| formula | symmetry | case | method | result | experiment |
|---|---|---|---|---|---|
| KO3Br | R3m, No. 160 | - | r2SCAN | cell volume per atom 16.8 A^3/atom | volume 16.95 Å³/atom (diffraction) |
| Ba2SrSi6 | P-3m1, No. 164 | - | PBE | magnetic moment per atom 0.00 μB per atom | - |
| rutile OsO2 | - | at 7.5 GPa | r2SCAN | DOS within ~0.2 eV of EF 0.359 states/eV per atom | - |
| L21 Rh2FeSn | - | - | r2SCAN | ρ_calc 10.52 g/cm^3; E_hull (compound itself excluded from the hull) 53 meV per atom; cohesive energy (E_coh) 5.03 eV atom⁻¹; DOS at EF 0.52 per eV per atom | - |
| KLi2NbS4 | I-42m, No. 121 | - | HSE06 | calculated minimum direct band gap 3.03 eV | - |
| HfBe5 | P6/mmm, No. 191 | - | r2SCAN | cell volume per atom 10.1 A^3/atom | - |
| SmCd2 | P6/mmm | - | r2SCAN | cell volume per atom 25.1 A^3/atom | SmCd2 (P-3m1): volume 24.75 Å³/atom (diffraction) |
| CsNaBe2F6 | I4/mmm, No. 139 | - | r2SCAN | ρ_calc 3.06 g/cm^3; cohesive energy (E_coh) 4.80 eV atom⁻¹ | - |